At the r2SCAN+rVV10 level, LiYF4 (YLF) (I41/a, tetragonal) shows a computed E_gap of 8.89 eV. Experiment gives it a band gap of 10.3 eV (scheelite, single crystal).
According to r2SCAN meta-GGA, NiMoF6 (R-3) has a formation enthalpy of -2.54 eV atom⁻¹.
According to GW (G0W0 from PBE), MgNaAs (P4/nmm, tetragonal) has a computed E_gap of 1.87 eV.
According to PET-MAD-S 1.6+D3(BJ) (machine-learned potential), an atomically thin sheet of GaTe (gallium telluride) (R3m, rhombohedral) (4-layer stack) has an energy of cleavage of 0.28 J m-2.
According to DFT (PBEsol), C54 titanium disilicide (biaxial ε_∥ = -1%, (001) plane) has a density of states N(E) averaged over approximately E_F ± 0.2 eV of 0.362 states/eV per atom, a Drude ħω_p (rms average over x, y and z) of 5.190 eV, a ⟨ρλ⟩ (orientational average) of 12.01 10⁻¹⁶ Ω m², an E_strain of 3.217 meV atom⁻¹ and a mean biaxial stress (tension positive) of -3.778 GPa. Experimentally, unstrained TiSi2 (Fddd) has a plasma energy of 4.2 eV (optical).
According to r2SCAN meta-GGA, YPt (Pm-3m) has a crystallographic density D_x of 11.17 g cm⁻³ and a DOS(E_F) of 0.512 per eV per atom.
At the PET-OMAD-S (machine-learned potential) level, CdZnTe2 (P-4m2, tetragonal) shows a mean atomic volume of 31.0 Å³/atom.
According to r2SCAN+rVV10, RbBr3 (rubidium tribromide) (Pnma, orthorhombic) has a magnetization M of 0.00 μB per atom.
According to HSEsol, AuTlS2 (Pmmm, orthorhombic) has a magnetization M of 0.00 μB per atom.
At the r2SCAN+rVV10 level, TlKTe2 (P-6m2, hexagonal) shows a mean atomic volume of 40.8 Å³/atom.
According to r2SCAN+rVV10, CdRb4P2 (R-3m, rhombohedral) (temperature: 300) has a lattice contribution to the thermal conductivity at 300 K, maximized over direction (Boltzmann equation, r2SCAN functional) of 1.18 W/m·K, a lattice contribution to the thermal conductivity along the least conducting axis at 300 K, calculated by solving the BTE with the r²SCAN functional of 0.97 W/m·K, a ratio of largest to smallest principal lattice thermal conductivity at 300 K from the phonon Boltzmann equation at the r²SCAN level of 1.22, a κ_L (avg., isotopically pure, 300 K, r2SCAN-BTE) of 1.12 W/m·K, a mean ratio of phonon line width to phonon frequency at 300 K (DFT-BTE, r2SCAN) of 3.7 % and a wave-like tunneling fraction of the lattice thermal conductivity at 300 K from the Boltzmann transport equation with r2SCAN of 9 %.
According to r2SCAN meta-GGA, RuSbAs (Pmn21, orthorhombic) has a formation enthalpy of -0.35 eV atom⁻¹.
At the r2SCAN meta-GGA level, Si6XeO12 (R-3, rhombohedral) shows a crystallographic density D_x of 2.51 g cm⁻³, an energy relative to competing phases of 9 meV atom⁻¹ and an atomization energy per atom of 6.12 eV atom⁻¹.
According to DFT-LDA, alpha-nickel(II) sulfide (uniaxial strain ε = -2.4% along [1-100]) has a density of states N(E) averaged over approximately E_F ± 0.2 eV of 0.582 states/eV per atom, an E_strain of 2.187 meV atom⁻¹ and an applied uniaxial stress (σ > 0 for tension) of -2.365 GPa.
According to DFT (PBEsol), Ag2Na (Fd-3m, cubic) has a λ⟨ω²⟩ of 28 meV² and an ω_ln of 9.9 meV.
According to r2SCAN meta-GGA, GaLi2BO4 (C2221, orthorhombic) has a crystallographic density D_x of 3.60 g cm⁻³, an energy relative to competing phases of 27 meV atom⁻¹ and an atomization energy per atom of 5.31 eV atom⁻¹.
According to DFT (PBE), CuWO4 (copper tungstate) (P-1, triclinic) has a largest atomic magnetic moment of 0.56 μB, a μ_0M of 0.00 T and an energy advantage of parallel spin alignment over the best alternative arrangement of -40 meV per magnetic atom. Measurements on it find an ordered moment of 0.67 μB (for Cu).
According to r2SCAN+rVV10, Zr2CBi2 (R-3m) has a crystallographic density D_x of 8.99 g cm⁻³, an energy relative to competing phases of 73 meV atom⁻¹, an atomization energy per atom of 5.56 eV atom⁻¹ and a DOS(E_F) of 0.48 per eV per atom.
At the r2SCAN+rVV10 level, K5Sb4 (C2/m, monoclinic) shows a crystallographic density D_x of 3.25 g cm⁻³, an energy relative to competing phases of -6 meV atom⁻¹, an atomization energy per atom of 2.33 eV atom⁻¹ and a DOS(E_F) of 0.20 per eV per atom.
According to DFT-LDA, RuWSi (F-43m, cubic) has a formation enthalpy of -0.17 eV atom⁻¹.
According to r2SCAN meta-GGA, Co2ThSm4B6 (R-3m, rhombohedral) has a crystallographic density D_x of 8.37 g cm⁻³, an energy relative to competing phases of 11 meV atom⁻¹ and a DOS(E_F) of 0.34 per eV per atom.
At the r2SCAN meta-GGA level, YBeO2F (C2221) shows a crystallographic density D_x of 4.59 g cm⁻³, an energy relative to competing phases of 209 meV atom⁻¹ and an atomization energy per atom of 6.40 eV atom⁻¹.
According to r2SCAN meta-GGA, NbSeBr (R3m) has a crystallographic density D_x of 5.72 g cm⁻³, an energy relative to competing phases of 4 meV atom⁻¹ and an atomization energy per atom of 4.53 eV atom⁻¹.
According to HSE06 hybrid DFT, PbSrCl4 (Pmn21, orthorhombic) has a computed E_gap of 4.91 eV.